Calculated properties

formula, space group, system, theory, remark, result, lab value
In2Ti2O7, #227, -, r²SCANh, -, calculated least direct gap 2.10 eV; calculated band gap with spin-orbit coupling 1.91 eV; density 5.97 g/cm³; energy above competing phases 111 meV/atom, -
cubic CoSi(100) on cubic Ge(100), -, -, r²SCAN+rVV10, this method failed a lab check: work of separation, work of separation 2.05 J/m², -
Zr2Pd9Cu, #123, -, DFT (r2SCAN), -, states at the Fermi level per eV per atom of its element (Zr 4d) 0.26; states at the Fermi level per eV per atom of its element (Pd 4d) 0.45; states at the Fermi level per eV per atom of its element (Cu 3d) 0.25, -
Fe2Pd3, #139, -, DFT (r2SCAN), -, volume 14.0 Å³/atom, -
Ba2Pt, #166, -, r²SCAN+rVV10, -, "barrier to sliding 0.81 meV/Å²; barrier to sliding, at the harder gap if there are two 0.81 meV/Å²", -
Sc2MoSi2, #127, -, "r²SCAN, quasi-harmonic to first order", -, thermal expansion along c at 300 K by r2SCAN 10.5 10⁻⁶/K, -
Y3AuC, #62, -, DFT (r2SCAN), -, reflectance (450 nm) 41 %; reflectance (550 nm) 45 %; reflectance (633 nm) 46 %; reflectance (650 nm) 46 %, -
La2AcPuO8, #10, -, r²SCAN shifted to the HSE06 gap, -, calculated onset above band gap 0.32 eV; onset of direct absorption at 10 per μm 2.78 eV; direct absorption at 589 nm 0.043 per μm; efficiency of an ideal solar cell 0.5 μm thick by direct absorption 14.1 %, -
Ti3NbO8, #36, -, r²SCAN+U shifted to the HSE06 gap, -, refractive index at long wavelengths 2.74; electronic permittivity 7.49; refractive index at 589 nm 1.81; birefringence at long wavelengths 0.531; birefringence at 589 nm 0.433; onset of direct absorption at 1 per μm 1.11 eV, -
alpha-Al4SiC4, -, -, DFT (r2SCAN), -, volume 11.2 Å³/atom, "volume = 11.20 Å³/atom (298 K, diffraction)"
zinc-blende gallium antimonide, -, "migration of the boron interstitial, 1+ charge state", RPA+ on HSE06's orbitals, -, migration barrier (in all three dimensions) 0.73 eV, -
Mo2TcGe3Si3, #67, hydrogen interstitial, DFT (r2SCAN), -, binding energy of one added H atom -1.36 eV; volume that one added H atom takes up 6.7 Å³, -
Li6FeN4, #137, -, hybrid DFT (HSE06), -, calculated least direct gap 2.26 eV, -
Ba2Mg3, Fdd2, -, DFT (r2SCAN), -, "electrons per atom (filled shells, Ba 5p) 6.0; band centre from the Fermi level (filled shells, Ba 5p) -14.44 eV", -
ZnInF4, #1, -, DFT (r2SCAN), -, largest longitudinal e 0.81 C/m²; largest longitudinal d 8.6 pC/N; largest shear d 18.6 pC/N; size of hydrostatic d 6.8 pC/N; largest longitudinal g 49.7 mV m/N; largest thickness coupling k2 3.5 %, -
Ca2AgSn5, #121, -, DFT (r2SCAN), -, formation energy -0.33 eV/atom, -
HfNbSnB, #164, -, DFT (r2SCAN), -, bulk modulus 131 GPa, -
SbRh3, Pm-3m, -1.2% biaxial strain in the (001) plane, DFT (PBEsol), without LO-TO splitting, highest zone-center phonon frequency 245 cm-1, -
MgAl3SnN5, C2221, -, DFT (r2SCAN), -, volume 11.7 Å³/atom, -
HfPdCuGa2, #119, -, DFT (r2SCAN), -, lowest optical phonon at the zone centre (negative if imaginary) 79.44 cm⁻¹, -
NpMoC2, #62, -, DFT (r2SCAN), -, plasma frequency 2.23 eV; rms Fermi velocity 2.35 ×10⁵ m/s; resistivity times mean free path 24.9 ×10⁻¹⁶ Ω m²; lowest plasma frequency 1.55 eV; highest plasma frequency 2.63 eV; resistivity times mean free path along best axis 18.4 ×10⁻¹⁶ Ω m², -
Sr2ZnS3, #62, sulfur on the zinc site, r²SCAN with HSE06 band edges, further charges may be stable, transition level above valence band (+2/0) 0.70 eV; transition level below conduction band (+2/0) 2.67 eV; transition level above valence band (-1/-2) 1.73 eV; transition level below conduction band (-1/-2) 1.65 eV, -
Dy2Rh3Ge5, Ibam, -, DFT (r2SCAN), -, interband ε2 (0.5 eV) 64; interband ε2 (0.75 eV) 35; interband ε2 (1 eV) 25; interband ε2 (1.25 eV) 23; interband ε2 (1.5 eV) 18; interband ε2 (2 eV) 15, -
Mg3ReH7, #194, -, DFT (r2SCAN), -, elastic constant (C11) 124 GPa; elastic constant (C12) 26.6 GPa; elastic constant (C13) 32.6 GPa; elastic constant (C33) 191 GPa; elastic constant (C44) 44.3 GPa, -